| crystal | space group | case | method | remark | result | measured |
|---|---|---|---|---|---|---|
| orthorhombic titanium vanadium nickel silicide TiVNiSi₃ | No. 38 | - | BEEF-vdW | - | formation energy from the elements -0.42 eV atom⁻¹ | - |
| monoclinic vanadium oxide VO₃ | No. 12 | - | r2SCAN+rVV10 | - | mean vibrational frequency 414 cm⁻¹; TD derived from the average phonon frequency 794 K; largest phonon band gap 464 cm⁻¹; phonon zero-point energy EZP 76.9 meV per atom; specific heat at constant volume at 298 K 0.730 J/g·K | - |
| trigonal Zr₃SSe₅ | No. 156 | -1% biaxial strain in the (0001) plane | r2SCAN+D3(BJ) | - | strain perpendicular to the (0001) plane 0.434 % | - |
| hexagonal Zr-Cu-Ga compound ZrCuGa | No. 194 | - | DFT (r2SCAN) | - | ε2^inter(3 eV) 12; ε2^inter(5 eV) 12 | - |
| tetragonal calcium zirconium oxide Ca₂ZrO₂ | No. 129 | - | DFT (r2SCAN) | - | modulus of rigidity (G) 63 GPa; modulus of elasticity 158 GPa | - |
| HoTi2Ga4 | I4/mmm | (101) surface, ending in 2 Ga over Ti | DFT (r2SCAN) | 4f moments left out | on-site magnetic moment μ of the outermost Ti atoms 0.98 Bohr magnetons | - |
| orthorhombic silicon diselenide | - | -3% biaxial strain in the (001) plane | r2SCAN+D3(BJ) | - | longest Si bond length in the first coordination shell 2.279 Å; strain perpendicular to the (001) plane 0.145 % | - |
| Na3LiTi2Si4O14·2H2O | C2/c | - | hybrid DFT (HSE06) | - | calculated minimum direct band gap 5.42 eV; calculated fundamental gap including spin–orbit effects 5.41 eV | - |
| monoclinic potassium silver gold phosphide K₄AgAuP₂ | No. 12 | neutral Va_Ag defect, 32-atom cell | hybrid DFT (HSE06) | - | calculated widest band gap in the vicinity of the Fermi level 0.739 eV; calculated energy of the lowest unoccupied state relative to the highest occupied state 0.145 eV; total spin moment per cell 1 Bohr magnetons; max. atomic spin moment ms 0.233 Bohr magnetons | - |
| (001)-oriented cubic chromium tin sulfide Cr₄SnS₈ surface | No. 216 | 15.0 Å film | PBEsol+DMFT | - | calculated electronic band gap 0.73 eV | - |
| cubic La-Ga compound LaGa₂ | No. 227 | - | AM05 | - | formation energy from the elements -0.64 eV atom⁻¹ | LaGa2 (P6/mmm): formation enthalpy -208 kJ/mol (by direct synthesis calorimetry) |
| orthorhombic tantalum cobalt silicide TaCoSi | No. 62 | - | r2SCAN+rVV10 | - | ρ 11.45 g/cm3; decomposition energy ΔEd (compound minus competing phases) -118 meV per atom; atomization energy per atom 6.74 eV atom⁻¹; electronic DOS g(EF) 0.22 per eV per atom | - |